{"compound": "tetragonal nickel platinum antimonide Ni2PtSb", "space_group": "No. 123", "method": "DFT-r2SCAN", "real part of the relative permittivity at 633 nm": -7.5, "ε2 at 633 nm": 27}
{"compound": "monoclinic barium yttrium aluminum sulfide BaYAlS4", "space_group": "No. 11", "method": "r2SCAN+rVV10", "remark": "elastically unstable", "stiffness coefficient c11 [GPa]": 97.7, "stiffness coefficient c12 [GPa]": 18.9, "stiffness coefficient c13 [GPa]": 29.8, "stiffness coefficient c22 [GPa]": 77.7, "stiffness coefficient c23 [GPa]": 17.5, "stiffness coefficient c33 [GPa]": 110}
{"compound": "orthorhombic ordered Mg0.25Cd0.75Te", "space_group": "No. 38", "system": "(100)-oriented surface, outermost layer Cd2Te2, subsurface MgCdTe2, from the bulk band edges", "method": "DFT-HSE06", "surface electron affinity [eV]": 4.01}
{"compound": "hexagonal Al4SiC4", "space_group": "No. 186", "system": "point defect C(Si)", "method": "r2SCAN with HSE06 band edges", "zero-phonon line energy E_ZPL for capture of an electron by the defect with charge +1 [eV]": 1.51, "Franck–Condon shift for electron capture at charge +1 [eV]": 0.76, "average phonon energy ⟨ħω⟩ for electron trapping at a defect of charge +1 [meV]": 57, "lower-bound Huang-Rhys factor for capture of an electron by the defect with charge +1": 13.4, "configuration-coordinate crossing-point barrier for electron capture by the +1 charge state [eV]": 0.19, "emission maximum assuming radiative electron capture by a center of charge +1 [eV]": 0.75}
{"compound": "SrTiO3 glass", "system": "point defect Al(Ti)", "method": "DFT-HSE06", "remark": "this method failed its lab check; a learned potential made the glass", "σ of ε(0/-1) − E_VBM over sites [eV]": 0.27}
{"compound": "La2AuAg3", "space_group": "Pmm2", "system": "at 3 GPa", "method": "DFT-PBEsol", "lowest zone-center optical phonon frequency (negative if imaginary) [cm-1]": 56.79}
{"compound": "Al3BAsP3", "space_group": "Cm", "method": "DFT-r2SCAN", "polycrystalline P-wave velocity [km s⁻¹]": 7.885, "polycrystalline shear wave velocity [km s⁻¹]": 4.614, "elastic Debye temperature θD [K]": 573.9}
{"compound": "orthorhombic Sc6NiRh5 intermetallic", "space_group": "No. 71", "method": "DFT-r2SCAN", "shear modulus G [GPa]": 48.6, "Young's modulus E [GPa]": 131, "Poisson's coefficient ν": 0.35, "mass density [g/cm^3]": 7.11, "B [GPa]": 144, "universal anisotropy factor AU": 0.25}
{"compound": "tetragonal barium cobalt vanadate", "space_group": "No. 142", "method": "r2SCAN+U", "average spin moment ms per Co site including the moments it induces [Bohr magnetons]": 3}
{"compound": "tetragonal strontium oxyorthosilicate", "space_group": "No. 130", "system": "CB electrons", "method": "HSE06+SOC", "S (300 K, doping 1e+18 cm⁻³) [μV K⁻¹]": -379, "S (300 K, doping 1e+19 cm⁻³) [μV K⁻¹]": -190, "S (300 K, doping 1e+20 cm⁻³) [μV K⁻¹]": -61}
{"compound": "MnFe2Ni", "space_group": "I4/mmm", "method": "DFT-r2SCAN", "real part of the relative permittivity at 633 nm": 4.3, "ε2 at 633 nm": 29}
{"compound": "triclinic nickel oxide Ni15O28", "space_group": "No. 1", "method": "r2SCAN+U", "spin splitting between the valence band edges [eV]": 0.47, "opposite-spin CBM relative to the overall CBM [eV]": 0.06}
{"compound": "monoclinic BiSbTe3", "space_group": "No. 10", "system": "point defect Te(Bi)", "method": "r2SCAN+rVV10 with HSE06 band edges", "remark": "further charges may be stable", "(+1/-1) defect level above the top of the valence band [eV]": 0.36, "(+1/-1) defect level below the bottom of the conduction band [eV]": 0.27}
{"compound": "monoclinic copper chloride CuCl3", "space_group": "No. 12", "method": "HSE06+D3(BJ)", "remark": "not the ground state", "lowest zone-center optical phonon frequency (negative if imaginary) [cm-1]": 104.7}
{"compound": "orthorhombic Sc3RhPt2 intermetallic", "space_group": "No. 65", "method": "DFT-r2SCAN", "reflectance trough wavelength [nm]": 460, "reflectivity at the dip [%]": 23}
{"compound": "Rb3Tl2AgCl6", "space_group": "C2/m", "method": "r2SCAN+rVV10 shifted to the HSE06 gap", "photon energy hν at the 1 per micron onset of direct absorption [eV]": 4.59, "theoretical absorption onset relative to the band gap [eV]": 0.08, "photon energy hν at the 10 per micron onset of direct absorption [eV]": 5.20, "α at 589 nm (direct transitions only) [per μm]": 0.00, "ideal PCE at 0.5 μm absorber thickness (direct transitions only) [%]": 0.0}
{"compound": "Ba4Ta2O9 (0001)/Na2O (111)", "method": "r2SCAN+rVV10", "interfacial work of separation [J/m2]": 1.09, "shortest interatomic distance across the interface [Å]": 2.11, "interface dipole [eV]": -0.92}
{"compound": "YMn4Ge6", "space_group": "I-42m", "method": "DFT-r2SCAN", "shortest Mn–Ge bond length [Å]": 2.34, "shortest Y–Mn bond length [Å]": 3.20}
{"compound": "monoclinic TlGdSiSe4", "space_group": "No. 4", "method": "r2SCAN+rVV10", "V/N [Å^3/atom]": 27.3}
{"compound": "tetragonal ordered Mg0.5Cd0.5GeP2", "space_group": "No. 82", "method": "DFT-r2SCAN", "specific heat capacity at 300 K [J/g·K]": 0.435}
{"compound": "γ-lithium tetrathiophosphate", "system": "(110)-oriented surface", "method": "r2SCAN+rVV10", "surface ionization potential [eV]": 6.00}
{"compound": "rhombohedral ordered GeS0.4Se0.2Te0.4", "space_group": "No. 166", "method": "TPSS", "theoretical bandgap [eV]": 0.18}
{"compound": "Na2FeC5N6H4O3", "space_group": "Pnnm", "system": "-3% biaxial strain in the (001) plane, other dimensions held", "method": "DFT-HSE06", "theoretical bandgap [eV]": 4.03, "experimental value": "unstrained Na2FeC5N6H4O3 (Pnnm): optical gap = 2.45 eV (single crystal, along a, 100 K, polarized absorption)"}
{"compound": "LaCoAsN", "space_group": "P4/nmm", "method": "DFT-r2SCAN", "EFG Vzz (N) [×10²¹ V/m²]": 3.50, "EFG asymmetry parameter η at the N site": 0.00, "magnitude of the N quadrupole coupling constant [MHz]": 1.73, "highest-frequency N NQR line [MHz]": 1.30}